{"formula": "SiGe7", "sg": "P-4m2, No. 115", "case": "uniaxial [110] strain of -1%", "xc": "r2SCAN", "softest optical mode frequency at q = 0 (negative if unstable) [1/cm]": 74.45}
{"formula": "EuPd2Sb2(100) slab", "sg": "P4/nmm, No. 129", "case": "EuPd2Sb2 termination above EuPd2Sb2", "xc": "r2SCAN", "surface energy γ [J/m^2]": 0.73}
{"formula": "Ba2AuN", "sg": "R-3m, No. 166", "xc": "r2SCAN+rVV10 and r2SCAN", "Fröhlich polaron constant α of conduction electrons": 0.577, "conduction-band polaron binding energy [meV]": 20, "electron effective mass including polaronic renormalisation [m_e]": 0.27, "mean LO phonon frequency ω_LO [meV]": 34}
{"formula": "K3AlP2", "sg": "Ibam, No. 72", "xc": "PBEsol", "softest optical mode frequency at q = 0 (negative if unstable) [1/cm]": 65.59}
{"formula": "2D heterostructure phosphorene/ZrS2", "xc": "r2SCAN+rVV10 with HSE06 band edges", "remark": "unreliable, as it has next to no gap", "electron barrier from ZrS2 into phosphorene [eV]": 1.07}
{"formula": "AgCo4Se8", "sg": "F-43m, No. 216", "xc": "r2SCAN", "intensity reflection coefficient at 450 nm [%]": 44, "intensity reflection coefficient at 550 nm [%]": 43, "intensity reflection coefficient at 633 nm [%]": 42, "intensity reflection coefficient at 650 nm [%]": 41}
{"formula": "sphalerite-type CdSe", "xc": "HSE06+D3", "modulus of elasticity in shear (isotropic) [GPa]": 15.2, "isotropic Young's modulus [GPa]": 42.0, "Poisson's ratio of a randomly oriented polycrystal": 0.377, "single-crystal elastic constant C11 [GPa]": 68.1, "single-crystal elastic constant C12 [GPa]": 51.5, "single-crystal elastic constant C13 [GPa]": 51.5, "observed": "CdSe (F-43m): Young's modulus 53 GPa (film, on GaSb (211)B substrate, nanoindentation); CdSe (P63mc): shear modulus 15.3 GPa, Poisson's ratio 0.38 (polycrystal, 295 K, from pulse-echo speeds of sound)"}
{"formula": "wurtzite ZnO", "case": "zinc-site palladium, in the growth regime where the defect forms most readily", "xc": "r2SCAN with HSE06 band edges", "defect formation energy at the valence band maximum (q = +1) [eV]": 0.78, "defect formation energy at the valence band maximum (q = 0) [eV]": 2.22, "defect formation energy at the valence band maximum (q = -1) [eV]": 4.68, "defect formation energy at the valence band maximum (q = -2) [eV]": 7.92}
{"formula": "V2Se", "sg": "P4/nmm, No. 129", "xc": "HSE12+SOC", "electronic density of states near the Fermi level (within about 0.2 eV) [states/eV per atom]": 0.504}
{"formula": "Ti2GaN", "sg": "P63/mmc, No. 194", "xc": "LDA", "lattice parameter a [angstrom]": 2.954, "cell length c [angstrom]": 13.042, "observed": "a = 3 Å"}
{"formula": "NpAm4O10", "sg": "I4/mmm, No. 139", "xc": "r2SCAN", "Np 6d partial density of states at the Fermi level per eV per Np atom": 0.026, "Np 5f partial density of states at the Fermi level per eV per Np atom": 0.94, "Am 6d partial density of states at the Fermi level per eV per Am atom": 0.039, "Am 5f partial density of states at the Fermi level per eV per Am atom": 1.43, "O 2p partial density of states at the Fermi level per eV per O atom": 0.22}
{"formula": "Cs2SrHg2I6", "sg": "C2/m, No. 12", "xc": "r2SCAN+rVV10", "average volume of cesium atoms by Bader partitioning [Å3]": 41.8, "average volume of strontium atoms by Bader partitioning [Å3]": 21.3, "average volume of mercury atoms by Bader partitioning [Å3]": 29.6, "average volume of iodine atoms by Bader partitioning [Å3]": 55.3}
{"formula": "MnSiO3 clinopyroxene", "xc": "BEEF-vdW", "single-crystal elastic constant C33 [GPa]": 152, "single-crystal elastic constant C44 [GPa]": 43.4, "single-crystal elastic constant C66 [GPa]": 43.6}
{"formula": "Pmmn CuTe(001)/P21/c La2SiO5(10-1) interface", "xc": "r2SCAN+rVV10", "d_min (film–substrate) [angstrom]": 3.00, "dipole potential step across the interface [eV]": -0.07}
{"formula": "Sr(AsF6)F", "sg": "P-1", "case": "holes", "xc": "HSE06+SOC", "Seebeck coefficient α for a doping density of 1e+18/cm³ at 900 K [μV K⁻¹]": 777, "Seebeck coefficient α for a doping density of 1e+19/cm³ at 900 K [μV K⁻¹]": 578, "Seebeck coefficient α for a doping density of 1e+20/cm³ at 900 K [μV K⁻¹]": 380, "Seebeck coefficient α for a doping density of 1e+21/cm³ at 900 K [μV K⁻¹]": 183}
{"formula": "BaCaZnSb2", "sg": "Cmc21, No. 36", "case": "temp. 600 K", "xc": "r2SCAN+rVV10", "phonon frequency below which 50% of the heat is carried for a grain size of 100 nm [1/cm]": 51, "phonon frequency below which 90% of the heat is carried for a grain size of 100 nm [1/cm]": 119}